Task: estimate the r2SCAN meta-GGA result for SrNi6Si4 (space group P-6m2).
Answer: shear modulus 70.8 GPa, Young's modulus 186 GPa, Poisson ratio 0.31, density 6.46 g/cm³, hydrostatic bulk modulus 163 GPa and universal anisotropy index 0.04

Q: What does r2SCAN meta-GGA give for Y2Ru3Al (space group P63/mmc)?
A: The states at the Fermi level is 0.61 per eV per atom.

Task: estimate the r²SCAN+rVV10 result for HfO2(111) [Fm-3m] covered by TbMg(111) [Pm-3m], coincidence cell 2 (remark: this method failed a lab check: work of separation).
Answer: work of separation 1.18 J/m²

Q: What does HSE06 with spin–orbit coupling give for hole carriers in WC-type NbN?
A: The Seebeck coefficient at 900 K (doping 1e+18 per cm³) is 48 μV/K, the Seebeck coefficient at 900 K (doping 1e+19 per cm³) is 50 μV/K, the Seebeck coefficient at 900 K (doping 1e+20 per cm³) is 68 μV/K and the Seebeck coefficient at 900 K (doping 1e+21 per cm³) is 97 μV/K.

Task: estimate the r2SCAN meta-GGA result for Ti4GeC2Bi (space group P-6m2).
Answer: field gradient Vzz (Ge) -21.5 ×10²¹ V/m², field gradient's asymmetry (Ge) 0.00, quadrupole coupling size (Ge) 102 MHz, highest NQR line (Ge) 17.0 MHz, field gradient Vzz (C) 0.22 ×10²¹ V/m² and field gradient's asymmetry (C) 0.00

Task: estimate the r2SCAN meta-GGA result for TaMoC (space group P4/nmm).
Answer: calculated band gap 0.0 eV

Task: estimate the HSE06 hybrid DFT result for Fr2PdCl6 (space group Fm-3m).
Answer: calculated least direct gap 2.60 eV, calculated band gap with spin-orbit coupling 2.53 eV and calculated least direct gap with spin-orbit coupling 2.60 eV

Task: estimate the HSE06 hybrid DFT result for a vanadium-on-Si substitution adjacent to a F-on-C substitution in 4H-SiC (remark: F_C–V_Si(+4) may not be converged).
Answer: binding energy (positive if they attract) (Fermi level at the valence band's top) -0.20 eV

Q: What does DFT (PBEsol) give for LiAg (space group R-3m)?
A: The volume is 16 Å³ per atom.
Experimentally, LiAg (Pm-3m) has a volume of 15.90 Å³/atom (diffraction).

Q: What does r2SCAN meta-GGA give for Co4Ni8Cu (space group C2/m)?
A: The magnetisation is 1.13 T and the spin polarisation at Fermi level is -69 %.

Q: What does HSE06 hybrid DFT give for an I-on-N substitution (I_N) in melt-quenched amorphous N-Si (42.9 at.% Si, balance N) (averaged over sites) (remark: this method missed its lab check in oxides; a learned potential made the glass; only 1 of 6 sites gave a value)?
A: The vertical level above valence band (charge 0 to -1) is 4.08 eV and the vertical level below conduction band (charge 0 to -1) is 0.06 eV.

Q: What does DFT (PBEsol) give for the (100) face of TaNb2O6 (space group P42/mnm) (9.8 Å slab)?
A: The surface energy is 1.1 J/m².

Task: estimate the r2SCAN meta-GGA result for YCuIn (space group P63/mmc).
Answer: permittivity at 633 nm (ε1) -6.0 and permittivity at 633 nm (ε2) 11

Task: estimate the r²SCAN+U result for Rb2UPuO6 (space group Fm-3m).
Answer: energy above hull 55 meV/atom and density 7.61 g/cm³

Q: What does r2SCAN meta-GGA give for Sc2OsGa (space group P4/mmm)?
A: The interband ε2 (0.5 eV) is 20, the interband ε2 (0.75 eV) is 16, the interband ε2 (1 eV) is 5.8, the interband ε2 (1.25 eV) is 4.8, the interband ε2 (1.5 eV) is 16 and the interband ε2 (2 eV) is 32.

Task: estimate the HSE06 hybrid DFT result for CdZn(SeCN)4 (space group I-4).
Answer: calculated band gap 4.2 eV